Calculated properties

At the DFT (r2SCAN) level, Sr2Au4ZnAl3 [P-4m2] shows a Re(ε) at 633 nm of -12 and an ε″(633 nm) of 15.
At the DFT (r2SCAN) level, Sc4NiZn [F-43m] shows a number of interstitial electrons per formula unit of 0.43.
According to DFT (r2SCAN), Ti2Zn2Al7 [C2/m] has an interband imaginary permittivity ε″ at 3 eV of 19 and an interband imaginary permittivity ε″ at 5 eV of 10.
According to hybrid DFT (HSE06), BaYFe4O7 [C2] has a high-frequency dielectric constant ε∞ of 5.12, a refr. index of 2.26, a birefringence of 0.527, an optical reflectivity at photon energies below Eg of 0.150 and an αe of 24.7 Å³ per formula unit.
According to hybrid DFT (HSE06), a (0001)-oriented BiCoSeO6 surface [P-31c] (terminated by a half-occupied layer of Bi over 3 O, from the bulk band edges) has a surface EA of 2.58 eV.
At the DFT (r2SCAN) level, WPt6Cu [P4/mmm] shows an avg. Im ε_inter for λ from 800 to 2500 nm of 62.
At the DFT (r2SCAN) level, La3Co4 [Immm] shows a total magnetic moment per atom of 0.00 μB per atom.
According to DFT (r2SCAN), a (01-12)-oriented 3R-CuInO2 surface (terminated by O over CuIn) has a calculated band gap energy at the crystal face of 0.68 eV.
As measured, Fe0.5Cu0.5 (alloy, Fm-3m) has an ordered moment of 2.35 μB (for Fe, low-temperature saturation magnetization). As measured, FeCu (alloy, Fm-3m) has a saturation moment per atom of 1.162 μB (0 K, saturation magnetization). According to DFT (r2SCAN), FeCu [Cmme] has a max. atomic moment of 2.89 μB, a saturation magnetisation μ_0M_s of 0.00 T, an abs((N_↑ − N_↓)/(N_↑ + N_↓)) at EF of 0.00 % and an energy of the lowest non-ferromagnetic order relative to the ferromagnetic state of -6 meV per magnetic atom.
At the r2SCAN shifted to the HSE06 gap level, Hg3O2(SO4) [P31] shows a calculated absorption edge offset above Eg of 0.67 eV, a direct absorption onset at α = 10 μm⁻¹ of 4.48 eV, an α_direct at λ = 589 nm of 0.00 per μm and a maximum theoretical PV efficiency for a 0.5-micrometer-thick absorber (direct absorption only) of 6.8 %.
According to r2SCAN+U+rVV10, BiCuNi2O6 [R3] has a mean atomic volume of 10.7 A^3/atom.
Experimentally, LaIrP (I41md) has a band gap of 0 eV (a metal, no gap). According to DFT (r2SCAN), LaIrP [I41md] has a calculated band gap of 0.00 eV.
At the DFT (r2SCAN) level, Mg2Zn3STe4 [R3m] shows a lowest zone-center optical phonon frequency (negative if imaginary) of 30.53 cm^-1, an average electronic part of the relative permittivity of 6.359 and a long-wavelength index of refraction (isotropic average) of 2.522.
According to DFT (r2SCAN), Sm(HCO2)3 [R3m] has a basal-plane hole effective mass of 48 mₑ and an effective mass of holes in the c direction of 0.75 mₑ.
According to DFT (r2SCAN), Pt5Cu2 [C2/c] has an electric field gradient Vzz at Cu of -0.99 ×10²¹ V/m², a ηQ(Cu) of 0.36, an abs(CQ) for Cu of 5.28 MHz and a highest NQR transition frequency for Cu of 2.70 MHz.
According to r2SCAN+rVV10, the interface between Co (0001) and Si3N4 (10−10) (β-silicon nitride structure) (remark: this method failed its lab check) has a work of interfacial separation per unit area of 2.53 J m-2, a work of adhesion (lesser of the work of separation and twice the metal surface energy) of 2.53 J m-2 and a wetting angle of 90 °.
At the DFT (r2SCAN) level, a (201)-oriented Fe7Ni5 surface [Cmmm] shows a work function of 4.93 eV.
At the DFT (r2SCAN) level, orthorhombic perovskite BaCeO3 [Pnma] shows a hole effective mass along [100] of 1.5 mₑ, an effective mass of holes in the c direction of 2.1 mₑ and a hole eff. mass (b direction) of 2.6 mₑ.
According to r2SCAN with HSE06 band edges, a zinc self-interstitial in 8H-ZnS [P63mc] (under the most favorable growth conditions for the defect) (remark: further charges may be stable) has a defect formation energy with EF halfway between the VBM and CBM of 2.10 eV.
According to r2SCAN+U, a (001)-oriented NiSn(SO4)2 surface [C2/m] (terminated by a half-occupied layer of Sn over O) has a local magnetic moment of the topmost Ni atoms of 1.73 μB.
At the r2SCAN+rVV10 level, Ag3Cu3P2S8 [P1] shows a modulus of rigidity of 22 GPa and a tensile modulus of 59 GPa.
According to DFT (r2SCAN), AgAl3(BO3)4 [R32] has a nearest-neighbour B–O distance of 1.36 Å, a nearest-neighbour Al–O distance of 1.86 Å and a nearest-neighbour Ag–O distance of 2.34 Å.
According to r2SCAN+rVV10, AuAmBr6 [C2/m] has an E_form of -0.93 eV per atom.
At the DFT (PBEsol) level, V2Cu3Pd3 [Fmmm] shows a total magnetic moment per atom of 0.65 μB per atom.
At the DFT (r2SCAN) level, chalcopyrite AgGaSe2 [I-42d] shows a mass-specific isochoric heat capacity at 298 K of 0.284 J/(g K).
In the lab, CdS (phase not stated) shows an electron mass of 0.2 m_e (isotropic). According to PBEsol+D3, CdS [P63mc] has an effective mass of electrons of 0.12 mₑ.
At the DFT (r2SCAN) level, Au2Sn2Bi [P4/mbm] shows a D(EF) of 0.43 per eV per atom.
According to DFT (r2SCAN), Sr2Ni2GeN [Immm] has a nearest-neighbour Ni–N distance of 1.80 Å, a nearest-neighbour Ni–Ge distance of 2.37 Å and a nearest-neighbour Sr–N distance of 2.64 Å.
At the r2SCAN+rVV10 with HSE06 band edges level, a bismuth vacancy in Bi2Te3 [C2/m] (4i, frac. coords. 0.02 0 0.29, growth conditions minimizing the defect's E_form) shows a defect formation energy with EF halfway between the VBM and CBM of 0.47 eV.
According to DFT (r2SCAN), interstitial C in amorphous SrTiO3 (mean over sites) (remark: the same calculation in HSE06 failed its lab check; a learned potential made the glass) has an ε(2-/3-) − Ev of 3.72 eV, an ε(3-/4-) − Ev of 3.48 eV, an ε(4+/2+) − Ev of 1.93 eV, an ε(2+/0) − Ev of 2.74 eV, an ε(+/-) − Ev of 2.74 eV and an ε(0/2-) − Ev of 3.02 eV.
According to DFT (r2SCAN), WPt12Ga3 [P4/mmm] has a modulus of rigidity of 82.7 GPa, a tensile modulus of 223 GPa, a Poisson's ratio ν of 0.35, a mass density of 18.8 g/cm^3, a bulk modulus under hydrostatic loading of 242 GPa and an AU of 0.15.
According to r2SCAN+D3(BJ), a 2D slab of NbMo3S8 [Cm] (1 monolayer) has a work function of 6.05 eV.